First-principles data

We ran GGA-PBEsol on rock-salt CaSe [Fm-3m, No. 225] and found that its mean linear thermal expansion coefficient at 300 K is 14.68 10⁻⁶/K, its mean Grüneisen parameter at 300 K is 1.470, its heat capacity at constant pressure at 300 K is 48.48 J/(mol K) and its entropy at 298.15 K is 69.62 J/(mol K). As measured, it has a heat capacity of 48.1 J/(mol K) (B1, 298.15 K) and a standard entropy of 67 J/(mol K) (single crystal, 298 K). We ran r²SCAN on CuTi2Se4 [Fd-3m, No. 227] and found that its energy above hull is 4 meV/atom, its cohesive energy is 4.45 eV/atom, its states at Fermi level is 0.47 per eV per atom, its unenhanced Sommerfeld coefficient is 7.70 mJ/(mol K²) and its density is 5.42 g/cm³. When VSn2S2Se4 [P3m1, No. 156] (cell parameters taken from TaSn2S2Se4) is calculated with PBEsol+DMFT, the electronic heat capacity coefficient γ is 92.52 mJ/(mol K²). We ran r²SCAN on SrScAl4 [F-43m] and found that its energy above hull is 102 meV/atom, its cohesive energy is 3.68 eV/atom, its states at Fermi level is 0.51 per eV per atom, its unenhanced Sommerfeld coefficient is 7.26 mJ/(mol K²) and its density is 3.23 g/cm³. We ran r²SCAN on RuIr [P-6m2, No. 187] and found that its energy above hull is 21 meV/atom, its cohesive energy is 6.74 eV/atom, its states at Fermi level is 0.88 per eV per atom, its unenhanced Sommerfeld coefficient is 4.14 mJ/(mol K²), its density is 17.58 g/cm³ and its formation energy with spin-orbit coupling is -0.037 eV/atom. We ran r²SCAN on Mg3Au3Al2 [P63/mcm] and found that its energy above hull is 29 meV/atom, its cohesive energy is 3.34 eV/atom, its states at Fermi level is 0.30 per eV per atom, its unenhanced Sommerfeld coefficient is 5.76 mJ/(mol K²), its density is 8.37 g/cm³ and its formation energy with spin-orbit coupling is -0.535 eV/atom. When CuAg4Zn5 [P4/mmm] is calculated with r²SCAN, the energy above hull is 22 meV/atom, the cohesive energy is 2.32 eV/atom, the states at Fermi level is 0.25 per eV per atom, the unenhanced Sommerfeld coefficient is 5.8 mJ/(mol K²) and the density is 9.17 g/cm³. When Th6Si2PTe3 [C2/m, No. 12] is calculated with r2SCAN+rVV10, the energy above hull is 1 meV/atom, the cohesive energy is 6.16 eV/atom, the states at Fermi level is 0.56 per eV per atom, the unenhanced Sommerfeld coefficient is 15.7 mJ/(mol K²), the density is 8.85 g/cm³ and the formation energy with spin-orbit coupling is -1.259 eV/atom. When half-Heusler TiPdSn [F-43m] is calculated with r2SCAN, harmonic, the ratio of the lowest phonon gap's upper edge to its lower (1 if there is no gap) by r2SCAN is 1.18, the zero-point energy by r2SCAN is 31.6 meV per atom and the vibrational entropy at 298 K by r2SCAN is 97.5 J/(mol K). When CaYMnC2 [Pnma, No. 62] (double counting: fixed, bands: pbesol, kelvin: 600) is calculated with PBEsol+DMFT at 600 K with a fixed double counting, the magnetic ions' share of the states at the poorer edge of the gap by DMFT, taken as 0 if there is no gap or a wide band sets it is 0.00 % and the electronic heat capacity coefficient by DMFT is 18.5 mJ/(mol K²). We ran r²SCAN on W2MoMn3B4 [Amm2, No. 38] and found that its energy above hull is 18 meV/atom, its cohesive energy is 6.02 eV/atom, its states at Fermi level is 0.30 per eV per atom, its unenhanced Sommerfeld coefficient is 7.2 mJ/(mol K²), its density is 10.87 g/cm³ and its formation energy with spin-orbit coupling is -0.407 eV/atom. We ran PBEsol+DMFT on Hf3TaMn4(110) surface [P4/mmm, No. 123] (thickness t = 6.6 Å) and found that its electronic heat capacity coefficient γ is 85.84 mJ/(mol K²). We ran PBEsol+DMFT on CoB [P63/mmc, No. 194] and found that its electronic heat capacity coefficient γ is 1.160 mJ/(mol K²). When CoB (Pnma) is measured, the Sommerfeld coefficient is 0.66 mJ/(mol K²). We ran GGA-PBEsol on GaSb (under an applied pressure of 2 GPa) and found that its mean linear thermal expansion coefficient at 300 K is 4.554 10⁻⁶/K, its mean Grüneisen parameter at 300 K is 0.589, its heat capacity at constant pressure at 300 K is 47.48 J/(mol K) and its entropy at 298.15 K is 76.32 J/(mol K). In the lab, GaSb (F-43m) at ambient pressure shows a linear thermal expansion coefficient of 6.35 10⁻⁶/K (300 K, handbook value), a Grüneisen parameter of 0.75 (high-temperature value, thermal expansion), a heat capacity of 48.5 J/(mol K) (298.15 K) and a standard entropy of 76.1 J/(mol K) (298 K). We ran LDA on RuCuTi2 [Fm-3m] and found that its lowest optical phonon at the zone centre (negative if imaginary) is 146.2 cm⁻¹, its mean linear thermal expansion coefficient at 300 K is 9.144 10⁻⁶/K, its mean Grüneisen parameter at 300 K is 1.912, its heat capacity at constant pressure at 300 K is 96.76 J/(mol K) and its entropy at 298.15 K is 127.72 J/(mol K). We ran PBEsol+DMFT on Mg3NiPd2Ga3 [P-62m, No. 189] and found that its electronic heat capacity coefficient γ is 7.119 mJ/(mol K²). We ran r²SCAN on Pt3Se4 [Fd-3m] and found that its energy above hull is 86 meV/atom, its cohesive energy is 4.21 eV/atom, its states at Fermi level is 0.27 per eV per atom, its unenhanced Sommerfeld coefficient is 4.48 mJ/(mol K²), its density is 10.27 g/cm³ and its formation energy with spin-orbit coupling is -0.317 eV/atom. We ran r²SCAN on LaSnSbO6 [P312, No. 149] and found that its vibrational entropy (50 K) is 14.4 J/(mol K), its vibrational entropy (100 K) is 48.6 J/(mol K), its vibrational entropy (200 K) is 118.8 J/(mol K), its vibrational entropy (298 K) is 180.0 J/(mol K), its vibrational entropy (600 K) is 314.1 J/(mol K) and its vibrational entropy (1000 K) is 423.0 J/(mol K). When UGeS [P4/nmm, No. 129] is calculated with r²SCAN, the energy above hull is 0.0 meV/atom, the cohesive energy is 5.33 eV/atom, the states at Fermi level is 0.91 per eV per atom, the unenhanced Sommerfeld coefficient is 6.42 mJ/(mol K²), the density is 8.97 g/cm³ and the formation energy with spin-orbit coupling is -1.227 eV/atom. Experimentally, it has a density of 9.43 g/cm³ (tetragonal, X-ray density). We ran GGA-PBEsol on InGa2Al2As5 [Imm2] and found that its lowest optical phonon at the zone centre (negative if imaginary) is 49.91 cm⁻¹, its mean linear thermal expansion coefficient at 300 K is 4.450 10⁻⁶/K, its mean Grüneisen parameter at 300 K is 0.562, its heat capacity at constant pressure at 300 K is 229.5 J/(mol K) and its entropy at 298.15 K is 325.1 J/(mol K). When SrSc2Ni3 [P4/mmm, No. 123] is calculated with r²SCAN, the energy above hull is 179 meV/atom, the cohesive energy is 4.19 eV/atom, the states at Fermi level is 0.67 per eV per atom, the unenhanced Sommerfeld coefficient is 9.42 mJ/(mol K²) and the density is 5.47 g/cm³. When Y2RuO6 [C2/c, No. 15] is calculated with PET-OMat, harmonic, at constant volume, on a structure that the potential relaxed and DFT didn't, the harmonic heat capacity at 298 K by a learned potential is 177.3 J/(mol K). We ran r²SCAN on MnPd3Pt12 [P4/mmm, No. 123] and found that its energy above hull is 0.0 meV/atom, its cohesive energy is 5.39 eV/atom, its states at Fermi level is 1.36 per eV per atom, its unenhanced Sommerfeld coefficient is 51.2 mJ/(mol K²), its density is 18.64 g/cm³ and its formation energy with spin-orbit coupling is -0.152 eV/atom. When Mg2SeTe [I-42d, No. 122] is calculated with r²SCAN, the lowest optical phonon at the zone centre (negative if imaginary) is 67.71 cm⁻¹, the mean linear thermal expansion coefficient at 300 K is 5.533 10⁻⁶/K, the mean Grüneisen parameter at 300 K is 0.559, the heat capacity at constant pressure at 300 K is 93.08 J/(mol K) and the entropy at 298.15 K is 140.00 J/(mol K). When TiTaO4 [P2/c, No. 13] is calculated with PBEsol+DMFT, the electronic heat capacity coefficient γ is 43.266 mJ/(mol K²). When C14 HfAl2 is calculated with r²SCAN, the energy above hull is 0.0 meV/atom, the cohesive energy is 5.03 eV/atom, the states at Fermi level is 0.28 per eV per atom, the unenhanced Sommerfeld coefficient is 2.01 mJ/(mol K²), the density is 7.53 g/cm³ and the formation energy with spin-orbit coupling is -0.513 eV/atom. As measured, HfAl2 (P63/mmc) has a density of 7.532 g/cm³ (X-ray). When TiZnGe [P-6m2, No. 187] is calculated with PBEsol+DMFT, the electronic heat capacity coefficient γ is 6.675 mJ/(mol K²). When Ta2Co3NiSi4 [P-4m2, No. 115] is calculated with PBEsol+DMFT, the electronic heat capacity coefficient γ is 22.77 mJ/(mol K²). When HfNb2 [Fd-3m, No. 227] is calculated with r²SCAN, the energy above hull is 55 meV/atom, the cohesive energy is 6.35 eV/atom, the states at Fermi level is 1.93 per eV per atom, the unenhanced Sommerfeld coefficient is 13.68 mJ/(mol K²), the density is 10.19 g/cm³ and the formation energy with spin-orbit coupling is 0.053 eV/atom. We ran r²SCAN on Y2MnRh3Ge4 [P-4m2] and found that its energy above hull is 72 meV/atom, its cohesive energy is 5.14 eV/atom, its states at Fermi level is 0.50 per eV per atom, its unenhanced Sommerfeld coefficient is 11.7 mJ/(mol K²) and its density is 7.78 g/cm³. We ran r²SCAN on Ta2CoAl3 [R-3m, No. 166] and found that its energy above hull is 0.0 meV/atom, its cohesive energy is 5.67 eV/atom, its states at Fermi level is 0.34 per eV per atom, its unenhanced Sommerfeld coefficient is 4.74 mJ/(mol K²), its density is 9.49 g/cm³ and its formation energy with spin-orbit coupling is -0.434 eV/atom. We ran r2SCAN+rVV10 on Na2EuInSb2 [Pmc21] and found that its energy above hull is 58 meV/atom, its cohesive energy is 2.81 eV/atom, its states at Fermi level is 0.40 per eV per atom, its unenhanced Sommerfeld coefficient is 5.70 mJ/(mol K²), its density is 5.18 g/cm³ and its formation energy with spin-orbit coupling is -0.666 eV/atom.